Simulation summary

## Y2Ir3PdGa4 [P-4m2]
DFT (r2SCAN) results
bulk modulus: 149 GPa

## InGaAl4N5As [Cm]
PET-OMat-S (machine-learned potential) results
bulk modulus: 135 GPa

## 2H-molybdenum ditelluride [P6_3/mmc]
DFT (r2SCAN) results
bulk modulus: 27 GPa
experiment: bulk modulus = 39.41 GPa (powder, synchrotron X-ray diffraction in a diamond anvil cell)

## CaFeF5 [P2_1/c]
DFT (r2SCAN) results
bulk modulus: 56 GPa

## Cs2LiFeCl6 [Fm-3m]
SevenNet-l3i5 (machine-learned potential) results
remark: not the ground state
bulk modulus: 25 GPa

## Ba6NiPd2 [C2/m]
r2SCAN+rVV10 results
bulk modulus: 14 GPa

## LiBiPo2 [R-3m]
r2SCAN+rVV10 results
bulk modulus: 33 GPa

## orthorhombic perovskite neodymium cobaltite
r2SCAN+U results
bulk modulus: 200 GPa
experiment: bulk modulus = 165 GPa (295 K, lattice parameters under high pressure)